{"formula": "Sc3SiC", "sg": "P4/mbm", "xc": "r2SCAN", "scandium 3d occupation number per atom": 1.8, "occupied Sc 3d band center relative to the Fermi level [eV]": -2.59, "silicon 3p occupation number per atom": 3.4, "occupied Si 3p band center relative to the Fermi level [eV]": -2.70, "carbon 2p occupation number per atom": 3.5, "occupied C 2p band center relative to the Fermi level [eV]": -3.04}
{"formula": "Nb2TaIrO8", "sg": "Imm2", "xc": "PBEsol+DMFT", "long-time d-shell moment in the paramagnet (maximum over sites) [μ_B]": 0.182, "max. d-shell μ_inst [μ_B]": 1.418, "quasiparticle mass renormalisation": 1.120}
{"formula": "alpha-KBH4", "sg": "F-43m", "xc": "HSE06", "volume [Å³ per atom]": 12, "experiment": "KBH4 (P42/nmc): volume = 12.01 Å³/atom (diffraction)"}
{"formula": "Ba3Co(CN)3", "sg": "P63/m", "xc": "r2SCAN", "barium 5p occupation number per atom": 5.9, "mean energy of the filled barium 5p states measured from the valence band edge [eV]": -13.82, "cobalt 3d occupation number per atom": 7.8, "mean energy of the filled cobalt 3d states measured from the valence band edge [eV]": -2.07, "carbon 2p occupation number per atom": 2.8, "mean energy of the filled carbon 2p states measured from the valence band edge [eV]": -5.42}